First-principles data

We ran PBEsol on MgZn4S4Se [R3m] and found that its frequency of the lowest Γ-point optical mode (negative values denote imaginary frequencies) is 39.93 cm-1, its direction-averaged optical dielectric constant is 5.876, its lattice thermal conductivity at 300 K, averaged over x, y and z is 12.14 W m-1 K-1, its κ_lat ⊥ c at 300 K is 13.92 W m-1 K-1, its average lattice thermal conductivity of the isotopically pure crystal at 300 K is 12.96 W m-1 K-1 and its isotropically averaged refractive index n(λ → ∞) is 2.424.

When hexagonal SrCd3Al2 [P6/mmm] is calculated with SevenNet-0 (machine-learned potential), the frequency of the lowest Γ-point optical mode (negative values denote imaginary frequencies) is 25.23 cm-1.

When trigonal Al3N2As [P3m1] is calculated with HSE06, the frequency of the lowest Γ-point optical mode (negative values denote imaginary frequencies) is 95.81 cm-1.

We ran PBEsol on rhombohedral Mg2ZrPbO6 [R3] and found that its frequency of the lowest Γ-point optical mode (negative values denote imaginary frequencies) is 157.3 cm-1, its direction-averaged optical dielectric constant is 4.972, its isotropically averaged refractive index n(λ → ∞) is 2.230 and its birefringence n∥ − n⊥ relative to the optic axis is -0.049.

When tetragonal LaTiPd2Zn [I-4m2] is calculated with r2SCAN, the frequency of the lowest Γ-point optical mode (negative values denote imaginary frequencies) is 77.61 cm-1.

When cubic Mg3NBi [Pm-3m] (20 GPa) is calculated with r2SCAN, the frequency of the lowest Γ-point optical mode (negative values denote imaginary frequencies) is 185.8 cm-1, the lattice thermal conductivity at 300 K, averaged over x, y and z is 14.59 W m-1 K-1 and the average lattice thermal conductivity of the isotopically pure crystal at 300 K is 15.29 W m-1 K-1.

When cubic CsPbCl3 [Pm-3m] is calculated with r2SCAN, the frequency of the lowest Γ-point optical mode (negative values denote imaginary frequencies) is 12.29 cm-1.

We ran SevenNet-0 (machine-learned potential) on orthorhombic lutetium orthoniobate [Cmcm] and found that its frequency of the lowest Γ-point optical mode (negative values denote imaginary frequencies) is 83.20 cm-1.

We ran HSE06 on hexagonal zinc telluride [P6422] (under biaxial strain of +1.2% in the (11-20) plane) and found that its frequency of the lowest Γ-point optical mode (negative values denote imaginary frequencies) is 51.08 cm-1.

When tetragonal Mg4CuAl [I422] is calculated with PET-OMat-S (machine-learned potential), the frequency of the lowest Γ-point optical mode (negative values denote imaginary frequencies) is 106.9 cm-1.

We ran r2SCAN on trigonal Al6PAs2Sb3 [P3m1] (under biaxial strain of -0.75% in the (0001) plane) and found that its frequency of the lowest Γ-point optical mode (negative values denote imaginary frequencies) is 37.28 cm-1, its lattice thermal conductivity at 300 K, averaged over x, y and z is 28.20 W m-1 K-1, its κ_lat ⊥ c at 300 K is 34.07 W m-1 K-1 and its average lattice thermal conductivity of the isotopically pure crystal at 300 K is 28.58 W m-1 K-1.

When rhombohedral LaPtPdIn [R3m] is calculated with PBEsol, the frequency of the lowest Γ-point optical mode (negative values denote imaginary frequencies) is 72.57 cm-1.

We ran MACE-MPA-0 (machine-learned potential) on tetragonal Co2Ni2GeSi [P4mm] and found that its frequency of the lowest Γ-point optical mode (negative values denote imaginary frequencies) is 111.2 cm-1.

When In5N2P2As [R3m] (+1.6% biaxial strain in the (0001) plane) is calculated with r2SCAN, the frequency of the lowest Γ-point optical mode (negative values denote imaginary frequencies) is 34.92 cm-1.

When hexagonal CsBeAs [P63/mmc] is calculated with vdW-DF3-opt1, the frequency of the lowest Γ-point optical mode (negative values denote imaginary frequencies) is 42.76 cm-1.

We ran HSE06 on rhombohedral In2SiS [R-3m] and found that its frequency of the lowest Γ-point optical mode (negative values denote imaginary frequencies) is 63.26 cm-1.

We ran HSE06 on tetragonal ZnGa2ZrN4 [I-4] and found that its frequency of the lowest Γ-point optical mode (negative values denote imaginary frequencies) is 173.7 cm-1.

We ran PBEsol on SrCaF4 [R-3m] and found that its frequency of the lowest Γ-point optical mode (negative values denote imaginary frequencies) is 115.0 cm-1, its lattice thermal conductivity at 300 K, averaged over x, y and z is 4.559 W m-1 K-1, its κ_lat ⊥ c at 300 K is 4.572 W m-1 K-1, its lattice thermal conductivity in the c direction at 300 K is 4.533 W m-1 K-1 and its average lattice thermal conductivity of the isotopically pure crystal at 300 K is 4.566 W m-1 K-1. Measurements on SrCaF4 (alloy, Fm-3m) find a thermal conductivity of 3.38 W/(m K) (295 K).

We ran r2SCAN on L12 Pt3Ag (ε_[001] = -0.8%, uniaxial) and found that its frequency of the lowest Γ-point optical mode (negative values denote imaginary frequencies) is 118.2 cm-1.

When Ir2CuAl [Fm-3m] is calculated with HISS, the frequency of the lowest Γ-point optical mode (negative values denote imaginary frequencies) is 146.6 cm-1.

When hexagonal dinickel germanide [P63/mmc] is calculated with PBEsol, the frequency of the lowest Γ-point optical mode (negative values denote imaginary frequencies) is 96.47 cm-1.

We ran PET-OMat-S (machine-learned potential) on monoclinic Tl2Ga2S3Te [Pm] (remark: doubtful: it relaxed to a cell whose proportions differ from the given one's by over 8%) and found that its frequency of the lowest Γ-point optical mode (negative values denote imaginary frequencies) is 34.12 cm-1.

We ran HSE06 on tetragonal BaMnGa2Ge [P4/mmm] ((100) in-plane biaxial strain of +2.4%, no out-of-plane cell relaxation) and found that its frequency of the lowest Γ-point optical mode (negative values denote imaginary frequencies) is 101.0 cm-1.

When tetragonal TiRh2Ge2 [I4/mmm] ((001) in-plane biaxial strain of +3%, no out-of-plane cell relaxation) is calculated with PET-OMat-S (machine-learned potential), the frequency of the lowest Γ-point optical mode (negative values denote imaginary frequencies) is -41.12 cm-1.